Calculated properties

r2SCAN run on Sc3MgGa2 [P4/mmm] finished: atomic volume = 20 Å³/atom
MEAM (force field) run on AuCd-type MoPt, uniaxial [001] strain of +0.5% finished: atomic volume = 15 Å³/atom
r2SCAN run on rhombohedral Ga3VO7 [#160] finished: atomic volume = 12 Å³/atom
SG4 run on monoclinic PbSi4O9 [#5] finished: atomic volume = 11 Å³/atom
r2SCAN+U run on monoclinic Li4FePdO6 [#5] finished: atomic volume = 9 Å³/atom
r2SCAN run on hexagonal Hf6CuTe2 [#189] finished: atomic volume = 21 Å³/atom
PBEsol run on cubic TiMo3 [#225] finished: atomic volume = 15 Å³/atom
HSE06 run on Ni3Sb [I4/mmm] finished: atomic volume = 12 Å³/atom [measured: Ni3Sb (Pmmn): volume 13.02 Å³/atom (diffraction)]
r2SCAN run on tetragonal LaCoPdP2 [#129] finished: atomic volume = 16 Å³/atom
r2SCAN run on cubic La4Sn3 [#220] finished: atomic volume = 34 Å³/atom
r2SCAN run on tetragonal MgNbRh2 [#139] finished: atomic volume = 15 Å³/atom
HSE06 run on monoclinic LaNb7O12 [#14] finished: atomic volume = 12 Å³/atom